Computed values

When cubic Pb₂MgTeO₆ is calculated with DFT-r2SCAN (remark: has imaginary modes; without LO-TO splitting), the highest-frequency Γ mode without LO–TO splitting is 769 cm-1. Measurements on it find a highest zone-centre phonon of 761 cm⁻¹ (powder, Raman).

We ran MACE-MPA-0+D3(BJ) (machine-learned potential) on Na3VTe4 [R3m] (remark: without LO-TO splitting) and found that its highest-frequency Γ mode without LO–TO splitting is 250 cm-1.

When Ge2 W1 [#139] (uniaxial [110] strain of -0.5%) is calculated with DFT-HSE06 (remark: without LO-TO splitting), the highest-frequency Γ mode without LO–TO splitting is 283 cm-1.

We ran DFT-r2SCAN on Cr3 Pt1 [#223] (remark: without LO-TO splitting) and found that its highest-frequency Γ mode without LO–TO splitting is 280 cm-1.

When Fe4 Ge2 Y1 [#136] is calculated with DFT-r2SCAN (remark: without LO-TO splitting), the highest-frequency Γ mode without LO–TO splitting is 302 cm-1.

When In2 Ir3 Sr1 [#191] is calculated with DFT-PBEsol (remark: without LO-TO splitting), the highest-frequency Γ mode without LO–TO splitting is 240 cm-1.

We ran DFT-HSE06 on Ga1 Ge1 K1 S3 Se1 [#1] (remark: without LO-TO splitting) and found that its highest-frequency Γ mode without LO–TO splitting is 393 cm-1.

We ran DFT-r2SCAN on Nb2 O6 Pb1 [#12] (-1.5% equibiaxial strain in (001)) (remark: without LO-TO splitting) and found that its highest-frequency Γ mode without LO–TO splitting is 836 cm-1.

When LuNi2 [Fd-3m] (on the lattice of ScNi2) is calculated with DFT-r2SCAN (remark: without LO-TO splitting), the highest-frequency Γ mode without LO–TO splitting is 337 cm-1.

We ran BLYP on NaHg2GaS4 [I-42m] (on the lattice of AgHg2GaS4) (remark: without LO-TO splitting) and found that its highest-frequency Γ mode without LO–TO splitting is 312 cm-1.

We ran DFT-r2SCAN on Ba1 Ca1 O8 Se2 [#148] (remark: without LO-TO splitting) and found that its highest-frequency Γ mode without LO–TO splitting is 896 cm-1.

When C1 Nb1 Ta1 [#69] is calculated with HISS+SOC (remark: without LO-TO splitting), the highest-frequency Γ mode without LO–TO splitting is 519 cm-1.

When Br1 Cl5 Mn1 Rb2 [#107] is calculated with DFT-HSE06 (remark: without LO-TO splitting), the highest-frequency Γ mode without LO–TO splitting is 352 cm-1.

We ran DFT-r2SCAN on Cu1 Dy1 O1 Se1 [#129] (remark: without LO-TO splitting) and found that its highest-frequency Γ mode without LO–TO splitting is 539 cm-1.

When Ca2Ni6SnC [R-3m] is calculated with MACE-MPA-0 (machine-learned potential) (remark: without LO-TO splitting), the highest-frequency Γ mode without LO–TO splitting is 562 cm-1.

When In5N2P2As [R3m] is calculated with DFT-PBEsol (remark: without LO-TO splitting), the highest-frequency Γ mode without LO–TO splitting is 517 cm-1.

We ran r2SCAN+U on La2 Ni2 O5 [#15] (remark: without LO-TO splitting) and found that its highest-frequency Γ mode without LO–TO splitting is 673 cm-1.

When Heusler FeCo₂Ge [#225] (uniaxial [110] strain of +1.2%) is calculated with SevenNet-0 (machine-learned potential) (remark: without LO-TO splitting), the highest-frequency Γ mode without LO–TO splitting is 229 cm-1.

When Ge3 La4 [#220] is calculated with DFT-r2SCAN (remark: without LO-TO splitting), the highest-frequency Γ mode without LO–TO splitting is 159 cm-1.

We ran DFT-HSE06 on Co2 Si1 [#225] (-2% equibiaxial strain in (001)) (remark: doubtful; without LO-TO splitting) and found that its highest-frequency Γ mode without LO–TO splitting is 444 cm-1.

We ran MACE-MPA-0 (machine-learned potential) on Hf2 Lu2 O7 [#12] (remark: without LO-TO splitting) and found that its highest-frequency Γ mode without LO–TO splitting is 831 cm-1.

When Fr2 Ga2 O1 P2 [#12] is calculated with PET-MAD-S 1.6 (machine-learned potential) (remark: without LO-TO splitting), the highest-frequency Γ mode without LO–TO splitting is 622 cm-1.

We ran WC on Hg1 Pb1 Se1 Te1 [#25] (remark: without LO-TO splitting) and found that its highest-frequency Γ mode without LO–TO splitting is 154 cm-1.

When Al1 Bi1 O8 P2 [#12] is calculated with DFT-r2SCAN (remark: has imaginary modes; without LO-TO splitting), the highest-frequency Γ mode without LO–TO splitting is 1211 cm-1.